First-principles data

Compound	Space group	System	Method	Remark	Result	lab value
Y₆P₃TeSe₂	C2/m, no. 12	-	r2SCAN	-	wavelength (dip in reflectance) 650 nm; reflectance (dip in reflectance) 13 %	-
Bi2O3	Pbcn	holes	HSE06 + spin-orbit coupling	-	Seebeck coefficient at 600 K (doping 1e+18 per cm³) 709 μV/K; Seebeck coefficient at 600 K (doping 1e+19 per cm³) 511 μV/K; Seebeck coefficient at 600 K (doping 1e+20 per cm³) 314 μV/K; Seebeck coefficient at 600 K (doping 1e+21 per cm³) 125 μV/K	-
V3O4F2	C2/m	-	r²SCAN+U shifted to the HSE06 gap	-	calculated onset above band gap 0.17 eV; onset of direct absorption at 10 per μm 2.20 eV; direct absorption at 589 nm 4.3 per μm; efficiency of an ideal solar cell 0.5 μm thick by direct absorption 20.1 %	-
LuTiTaO₆	P2₁/c, no. 14	-	PBE0	-	calculated band gap 6.0 eV	-
V₂Co₃Si	P6₃/mmc, no. 194	-	r2SCAN	-	mean Bader basin volume (V) 10.3 Å³; mean Bader basin volume (Co) 12.3 Å³; mean Bader basin volume (Si) 12.0 Å³	-
BaCaLa₂Co	P4/mmm, no. 123	-	r2SCAN	-	largest spin moment within a sphere 0.80 μB	-
Ba₄Mn₃HfO₁₂	R3̄m, no. 166	-	r²SCAN+U	-	rms displacement at 298 K (O, c) 0.080 Å; rms displacement at 298 K (O, perpendicular to c) 0.080 Å	-
Sc₂ZnGa₈	P4/mmm, no. 123	-	r2SCAN	metallic, and in good metals electrons carry most of the heat	bulk over shear modulus 3.50; longitudinal sound speed 4.15 km/s; transverse sound speed 1.89 km/s; mean sound speed 2.13 km/s; Debye temperature 245 K; minimum lattice thermal conductivity 0.66 W/(m K)	-
Ga₆PSb₅	P3m1, no. 156	neutral interstitial antimony (Sbᵢ), 36-atom host supercell, chemical potentials taken from the elemental phases	AM05	doubtful: it includes the strain energy of another functional's geometry	defect formation energy 1.7 eV	-
V₅B₁₂ (114) surface	C2/m, no. 12	-	r2SCAN	-	work function 4.7 eV	-
Ti₂CO	P4/mmm, no. 123	-	MACE-MPA-0 (machine-learned potential)	without LO-TO splitting	top optical phonon 462 cm⁻¹	-
Sr2Ga	Pnma	-	r2SCAN	-	largest atomic moment 0.11 μB; magnetisation 0.00 T; size of the spin polarisation at Fermi level 0.00 %; lead of parallel spins over the best other order -10 meV per magnetic atom	-
Mg₂ZnO₃	Immm, no. 71	-	r2SCAN	-	density 4.75 g/cm³; energy above competing phases 30 meV/atom; cohesive energy 4.73 eV/atom	-
tetragonal TlInSe₂	-	-	r²SCAN+rVV10, at 300 K with vibrations	-	volume 29 Å³ per atom	volume 27.77 Å³/atom (diffraction)
Y₂CrTiO₆	P2₁/c, no. 14	-	r²SCAN+U	-	bulk over shear modulus 2.23; longitudinal sound speed 7.61 km/s; transverse sound speed 4.03 km/s; mean sound speed 4.51 km/s; Debye temperature 598 K; minimum lattice thermal conductivity 1.7 W/(m K)	-
LiNbO3-type MgTiO₃	-	titanium-on-magnesium antisite defect (Ti_{Mg}), under the most favorable growth conditions for the defect	r²SCAN with HSE06 band edges	-	formation energy with Fermi level at valence band top (charge +2) -7.56 eV; formation energy with Fermi level at valence band top (charge +1) -3.73 eV; formation energy with Fermi level at valence band top (charge 0) 0.50 eV; formation energy with Fermi level at valence band top (charge -1) 4.92 eV	-
La₂InRhO₆	P2₁/c, no. 14	-	r2SCAN	-	shear modulus 60.1 GPa; Young's modulus 162 GPa; Poisson ratio 0.35; density 7.41 g/cm³; hydrostatic bulk modulus 174 GPa; universal anisotropy index 0.41	-
Hf₂SnP	R3m, no. 160	-	r2SCAN	-	energy of formation -0.9 eV per atom	-
MgCd₂InPd₆Si₂	R3m, no. 160	-	PBEsol	-	bulk modulus 144 GPa	-
Ni₃Si	P6₃/mmc, no. 194	-	r2SCAN	-	net moment 0.0 μB per atom	-
Co₃Pd₄Ni	Pmm2, no. 25	-	PBEsol	-	volume 13 Å³ per atom	-
Zn₃Te₂Se	Cc, no. 9	-	HSE06	-	electronic permittivity 6.97; refractive index 2.64; birefringence 0.005; reflectance below the gap 0.203; electronic polarisability 24.9 Å³ per formula unit	-
Ti3Co2Pt	P4/mmm	-	r2SCAN	-	interband ε2 (3 eV) 23; interband ε2 (5 eV) 11	-
SrIn₂O₄ (001) surface	Pnma, no. 62	O termination above O and Sr	r2SCAN	-	outer atoms move out from slab middle (O) -0.15 Å	-